DFT results

- CaF6LiMn (C2/c): r²SCAN+U modulus of the calcium nuclear quadrupole coupling e²Qq/h 2.21 MHz, maximum calcium nuclear quadrupole resonance (NQR) frequency 0.463 MHz, electric field gradient Vzz at Mn 10.9 ×10²¹ V/m², Mn quadrupolar asymmetry parameter ηQ 0.00, modulus of the manganese nuclear quadrupole coupling e²Qq/h 87.0 MHz, maximum manganese nuclear quadrupole resonance (NQR) frequency 26.1 MHz
- FeSe2Y6 (P-62m): DFT (r2SCAN) Y–Fe nearest-neighbor distance 2.81 Å, Y–Se nearest-neighbor distance 3.11 Å
- MgZn2(AsO4)2 (P21/c), As vacancy, in the growth that favours it most: r²SCAN with HSE06 band edges defect formation energy E^f for a mid-gap Fermi level 6.52 eV
- YbTl (Pm-3m): DFT (r2SCAN) elastic stiffness C11 61.2 GPa, elastic stiffness C12 38.1 GPa, elastic stiffness C44 36.1 GPa
- C12H14N4O4Zn (C2/c): r²SCAN+rVV10 average electron effective mass 7.00 m0
- TiW4 (C2/m): DFT (r2SCAN) shear modulus μ 109 GPa, Young's modulus 287 GPa
- Rb4K3O2I3 (Immm): r²SCAN+rVV10 shifted to the HSE06 gap calculated optical absorption onset relative to Eg 0.35 eV, direct-transition absorption onset at α = 10 × 10⁴ cm⁻¹ 4.92 eV, linear absorption coefficient (direct transitions, 589 nm) 0.19 per μm, ideal solar cell efficiency η (thickness L = 0.5 μm, direct absorption) 12.6 %
- Cr2CuHO4 (P-6m2): r²SCAN+U O–H nearest-neighbor distance 1.20 Å, Cu–O nearest-neighbor distance 1.84 Å, Cr–O nearest-neighbor distance 1.99 Å
- AuIn2 (I4/mcm): DFT-PBEsol average volume per atom 21.7 Å^3/atom; vs observed: AuIn2 (Fm-3m): volume 22.91 Å³/atom (diffraction)
- ZnGa5 (P4/mmm): DFT (r2SCAN) calculated band-gap energy 0.00 eV
- amorphous Zr0.53Hf0.4La0.07O0.786N0.786: r²SCAN+rVV10 (remark: a learned potential made the glass) electronic dielectric constant 6.40, ε(0) 30.8
- CsAuO2 (Cmcm): DFT (r2SCAN) electron density-of-states effective mass 5.9 m0, CB effective density of states at 300 K 3.6e+20 cm⁻³, ΔE to next CB 0.00 eV, effective hole mass 2.3 m0, mh* (DOS) 5.9 m0, effective density of states at the valence band edge at 300 K 3.6e+20 cm⁻³
- B2MnO6Sn2 (C2/m): r²SCAN+U+rVV10 elastic stiffness C11 91.7 GPa, elastic stiffness C12 21.5 GPa, elastic stiffness C13 20.1 GPa, elastic stiffness C22 127 GPa, elastic stiffness C23 9.7 GPa, elastic stiffness C33 42.2 GPa
- PdSi2Y6 (P-62m): DFT (r2SCAN) electric field gradient Vzz at Pd 10.6 ×10²¹ V/m², Pd quadrupolar asymmetry parameter ηQ 0.00, modulus of the palladium nuclear quadrupole coupling e²Qq/h 170 MHz, maximum palladium nuclear quadrupole resonance (NQR) frequency 50.9 MHz, electric field gradient Vzz at Si 1.09 ×10²¹ V/m², Si quadrupolar asymmetry parameter ηQ 0.00
- Fe2I8In (Cm): hybrid DFT (HSE06) calculated smallest direct band-gap energy Eg,dir 1.46 eV, calculated electronic band gap Eg with SOC included 1.30 eV
- In2Al3As2Sb3 (R3m): DFT (r2SCAN) lowest ω_opt(Γ) (< 0 if imaginary) 35.62 cm⁻¹
- Ca2MgMoO6 (P21/c): r²SCAN shifted to the HSE06 gap n (λ = 589 nm, E at 8° to c) 2.25, index of refraction along b at a wavelength of 589 nm 2.28, 589 nm index of refraction with vibration direction approximately normal to (100) 2.28
- InLa2Pt4Sn (P-3m1): DFT (r2SCAN) electric field gradient Vzz at La -7.39 ×10²¹ V/m², La quadrupolar asymmetry parameter ηQ 0.00, modulus of the lanthanum nuclear quadrupole coupling e²Qq/h 36.8 MHz, maximum lanthanum nuclear quadrupole resonance (NQR) frequency 7.89 MHz, electric field gradient Vzz at In 16.3 ×10²¹ V/m², In quadrupolar asymmetry parameter ηQ 0.00
- La2OSe2 (P21/c): DFT (r2SCAN) electric field gradient Vzz at O -0.74 ×10²¹ V/m², O quadrupolar asymmetry parameter ηQ 0.89, modulus of the oxygen nuclear quadrupole coupling e²Qq/h 0.457 MHz, maximum oxygen nuclear quadrupole resonance (NQR) frequency 0.123 MHz
- BiLa2Sb (R-3m): r²SCAN+rVV10 spectral reflectance R(λ) at 450 nm 39 %, spectral reflectance R(λ) at 550 nm 37 %, spectral reflectance R(λ) at 633 nm 36 %, spectral reflectance R(λ) at 650 nm 36 %
- BaLaAuTe2S (Cmcm), electrons: r²SCAN with spin–orbit coupling (remark: The undoped crystal's own electrons and holes change the coefficient by 10 μV/K or more up to 10¹⁸ per cm³ at 900 K, and the second set's often at heavier doping and lower temperature too. Those values hang on the gap, and on giving electrons and holes the same relaxation time. r2SCAN usually makes a gap too narrow) thermopower S with 1e+18 carriers/cm³ at 300 K -431 μV K⁻¹, thermopower S with 1e+19 carriers/cm³ at 300 K -244 μV K⁻¹, thermopower S with 1e+20 carriers/cm³ at 300 K -104 μV K⁻¹, thermopower S with 1e+21 carriers/cm³ at 300 K -31 μV K⁻¹
- CoLaMg3 (P21/m): DFT (r2SCAN) La 5d orbital occupancy per atom 3.0, centroid of the occupied La 5d PDOS (EF = 0) -1.94 eV, La 4f orbital occupancy per atom 0.3, centroid of the occupied La 4f PDOS (EF = 0) -1.35 eV, Co 3d orbital occupancy per atom 8.1, centroid of the occupied Co 3d PDOS (EF = 0) -1.46 eV
- BaO2Se2SrZn2 (P3m1), La substitutional on Sr (LaSr): r²SCAN with HSE06 band edges (1+/0) level relative to the valence band maximum 3.11 eV, (1+/0) level's depth below the conduction band minimum 0.03 eV
- CrF5Sr (P212121): r²SCAN+U maximum sphere-projected spin moment 2.37 μB, avg. spin splitting (VBM − 1 eV to VBM) 0.000 eV, mean spin splitting ⟨ΔEs⟩ of the empty bands (lowest 1 eV) 0.00 eV, E(best non-AM order) − E(best AM order) 0.1 meV per magnetic atom